Calculated properties

Calculations on TaCu2Ga (space group Fm-3m) with DFT-PBEsol yield a Poisson's ratio (Hill average) of 0.425. Calculations on cubic lithium sulfide (P = 15 GPa) with DFT-PBEsol yield a Poisson's ratio (Hill average) of 0.299, a longitudinal speed of sound in a polycrystal of 8.492 km/s, a transverse speed of sound in a polycrystal of 4.543 km/s and an elastic Debye temperature of 660.1 K. With DFT-PBEsol, we obtain for cubic cesium lead bromide (CsPbBr3) (space group Pm-3m, no. 221) (same cell size and shape as CsPbI3) a Poisson's ratio (Hill average) of 0.199, a longitudinal speed of sound in a polycrystal of 1.960 km/s, a transverse speed of sound in a polycrystal of 1.202 km/s and an elastic Debye temperature of 108.0 K. With DFT-PBEsol, we obtain for B2 cesium chloride (P = 6 GPa) a Poisson's ratio (Hill average) of 0.288, a longitudinal speed of sound in a polycrystal of 3.938 km/s, a transverse speed of sound in a polycrystal of 2.148 km/s and an elastic Debye temperature of 235.4 K. In the lab, CsCl (CsCl structure, Pm-3m) at ambient pressure shows a Debye temperature of 174 K (calorimetric, near 0 K, low-temperature specific heat). In the lab, CsCl (CsCl type, Pm-3m) at ambient pressure shows a longitudinal speed of sound of 2.82 km/s (286 K, Hill average from single-crystal constants, ultrasonic pulse) and a transverse speed of sound of 1.586 km/s (298 K, Hill average from single-crystal constants, ultrasonic pulse). In the lab, CsCl (cubic, Pm-3m) at ambient pressure shows a Poisson's ratio of 0.27 (polycrystal, 293 K). Calculations on orthorhombic C1 N1 Nb1 Ti1 (space group Pmm2, no. 25) with DFT-PBEsol yield a Poisson's ratio (Hill average) of 0.304, a longitudinal speed of sound in a polycrystal of 8.114 km/s, a transverse speed of sound in a polycrystal of 4.308 km/s and an elastic Debye temperature of 653.9 K. Experimentally, C1 N1 Nb1 Ti1 (alloy, Fm-3m) has a Poisson's ratio of 0.22 (sound velocity). With DFT-PBEsol, we obtain for B3 zinc oxide a Poisson's ratio (Hill average) of 0.379, a longitudinal speed of sound in a polycrystal of 5.887 km/s, a transverse speed of sound in a polycrystal of 2.603 km/s and an elastic Debye temperature of 384.4 K. Experiment gives ZnO (P63mc) a longitudinal speed of sound of 6.4 km/s (300 K), a transverse speed of sound of 2.945 km/s (300 K) and a Debye temperature of 416 K. Experiment gives ZnO (wurtzite, P63mc) a Poisson's ratio of 0.35 (Voigt average from measured single-crystal stiffnesses). With DFT-PBEsol, we obtain for rock-salt lead telluride (P = 1 GPa) a Poisson's ratio (Hill average) of 0.258, a longitudinal speed of sound in a polycrystal of 3.212 km/s, a transverse speed of sound in a polycrystal of 1.835 km/s and an elastic Debye temperature of 189.8 K. In experiments on PbTe (Fm-3m) at ambient pressure, the transverse speed of sound is 1610 m/s (300 K, ultrasonic pulse-echo). In experiments on PbTe (NaCl type, Fm-3m) at ambient pressure, the longitudinal speed of sound is 2900 m/s. In experiments on PbTe (cubic, Fm-3m) at ambient pressure, the Poisson's ratio is 0.27 (293 K, polycrystal average from single-crystal data). In experiments on PbTe (rock salt, Fm-3m) at ambient pressure, the Debye temperature is 130 K (300 K). Calculations on rock-salt CsF (space group Fm-3m) with DFT (LDA) yield a Poisson's ratio (Hill average) of 0.340, a longitudinal speed of sound in a polycrystal of 3.147 km/s, a transverse speed of sound in a polycrystal of 1.550 km/s and an elastic Debye temperature of 178.2 K. Experimentally, CsF (Fm-3m) has a Poisson's ratio of 0.323 (NaCl structure, polycrystal, 298 K, Voigt-Reuss-Hill average of single-crystal constants, from single-crystal elastic constants) and a Debye temperature of 245 K (from measurements near half the Debye temperature). With DFT-PBEsol, we obtain for zinc-blende GaP (space group F-43m) (+0.8% biaxial strain in the (001) plane) a Poisson's ratio (Hill average) of 0.235, a longitudinal speed of sound in a polycrystal of 6.072 km/s, a transverse speed of sound in a polycrystal of 3.572 km/s and an elastic Debye temperature of 432.4 K. In experiments on unstrained GaP (F-43m), the Poisson's ratio is 0.305 (298 K), the longitudinal speed of sound is 6.32 km/s (298 K) and the transverse speed of sound is 3.75 km/s. In experiments on unstrained GaP (zincblende, F-43m), the Debye temperature is 460 K (300 K). Calculations on zinc-blende AlAs (space group F-43m) (-0.8% biaxial strain in the (110) plane) with DFT-PBEsol yield a Poisson's ratio (Hill average) of 0.275, a longitudinal speed of sound in a polycrystal of 5.863 km/s, a transverse speed of sound in a polycrystal of 3.267 km/s and an elastic Debye temperature of 383.2 K. In the lab, unstrained AlAs (F-43m) shows a Poisson's ratio of 0.27 and a longitudinal speed of sound of 5.7 km/s (approximate, derived from GaAs/AlAs superlattice line frequencies with elastic model, along growth axis, Raman folded acoustic phonons). In the lab, unstrained AlAs (cubic, F-43m) shows a Debye temperature of 417 K (300 K). Calculations on NaCl-type rubidium hydride with DFT-PBEsol yield a Poisson's ratio (Hill average) of 0.205, a longitudinal speed of sound in a polycrystal of 2.984 km/s, a transverse speed of sound in a polycrystal of 1.817 km/s and an elastic Debye temperature of 201.7 K. Calculations on CsCl-type cesium iodide with DFT-PBEsol yield a Poisson's ratio (Hill average) of 0.244, a longitudinal speed of sound in a polycrystal of 2.225 km/s, a transverse speed of sound in a polycrystal of 1.295 km/s and an elastic Debye temperature of 119.7 K. In the lab, CsI (Pm-3m) shows a Poisson's ratio of 0.255 (CsCl type, 286 K, Hill average from single-crystal constants, ultrasonic pulse), a longitudinal speed of sound of 2.212 km/s (CsCl structure, polycrystal, derived from elastic constants and density, VRH average), a transverse speed of sound of 1.267 km/s (CsCl structure, polycrystal, derived from elastic constants and density, VRH average) and a Debye temperature of 100 K. With DFT-PBEsol, we obtain for cubic cadmium telluride (P = 1.5 GPa) a Poisson's ratio (Hill average) of 0.373, a longitudinal speed of sound in a polycrystal of 3.318 km/s, a transverse speed of sound in a polycrystal of 1.493 km/s and an elastic Debye temperature of 156.2 K. In experiments on CdTe (F-43m) at ambient pressure, the Poisson's ratio is 0.4. In experiments on CdTe (cubic, F-43m) at ambient pressure, the Debye temperature is 162 K (300 K). In experiments on CdTe (zincblende, F-43m) at ambient pressure, the longitudinal speed of sound is 3.4 km/s (300 K) and the transverse speed of sound is 1.7 km/s (300 K). With DFT-PBEsol, we obtain for TaV2 Laves phase (space group Fd-3m, no. 227) a Poisson's ratio (Hill average) of 0.410, a longitudinal speed of sound in a polycrystal of 4.983 km/s, a transverse speed of sound in a polycrystal of 1.944 km/s and an elastic Debye temperature of 268.5 K. When it is measured, the Poisson's ratio is 0.375 (300 K, resonant ultrasound spectroscopy) and the Debye temperature is 295 K (polycrystal, from elastic constants, resonant ultrasound spectroscopy).